Within r2SCAN+U, monoclinic Sr₂NiRhO₆ in C2/m, No. 12 is found to have a theoretical density of 5.67 g cm⁻³ and an E_compound − E_competing phases of 59 meV per atom. Within r2SCAN, tetragonal WOsRh₂ in P4/mmm, No. 123 is found to have a theoretical density of 16.96 g cm⁻³, an E_compound − E_competing phases of 72 meV per atom, a cohesive energy (E_coh) of 6.89 eV per atom and a N(EF) of 0.41 per eV per atom. Within r2SCAN, NiAs-type SnCu is found to have a cell volume per atom of 19 Å³ per atom. In experiments on it, the volume is 19.33 Å³/atom (diffraction). Within PBEsol, tetragonal ScZrCuZn in P4/nmm, No. 129 is found to have a theoretical density of 6.37 g cm⁻³ and a N(EF) of 1.23 per eV per atom. cubic antiperovskite Mn₃AgN was studied in PBE, where its net magnetization equals 0.0 μB per atom. YGe2 in P6/mmm was studied in PBE, where its net magnetization equals 0.0 μB per atom. Within PBEsol, cubic MnFePdSi in F4̄3m, No. 216 is found to have a net magnetization of 1.2 μB per atom. Within r2SCAN+rVV10, for the best-conducting or the mean polarisation, Zr2Si2AsTe in P4mm is found to have an energy of the lowest-lying plasmon mode for the most conducting or the mean polarization of 18.67 eV.